DFT results

PBEsol+DMFT at 600 K, paramagnetic run on α-manganese(II) sulfide finished: maximum root-mean-square z component of the instantaneous local moment in DMFT = 4.79 μB, largest long-time local moment (z component, paramagnetic DMFT) = 4.8 μB, E_g (DMFT, paramagnetic) = 2.6 eV
PBEsol+DMFT at 600 K, paramagnetic run on BaFe2O4 (Cmc21) finished: maximum root-mean-square z component of the instantaneous local moment in DMFT = 4.67 μB, largest long-time local moment (z component, paramagnetic DMFT) = 4.6 μB, E_g (DMFT, paramagnetic) = 4.0 eV
PBEsol+DMFT at 600 K, paramagnetic run on spinel cobalt orthogermanate finished: maximum root-mean-square z component of the instantaneous local moment in DMFT = 2.89 μB, largest long-time local moment (z component, paramagnetic DMFT) = 2.9 μB, E_g (DMFT, paramagnetic) = 2.9 eV; vs expt.: band gap 3.16 eV (diffuse reflectance)
PBEsol+DMFT at 600 K, paramagnetic run on CrErTeO₆ (P3̄1c, trigonal) (remark: 4f moments left out; 4f levels left out) finished: maximum root-mean-square z component of the instantaneous local moment in DMFT = 3.07 μB, largest long-time local moment (z component, paramagnetic DMFT) = 2.9 μB, E_g (DMFT, paramagnetic) = 3.1 eV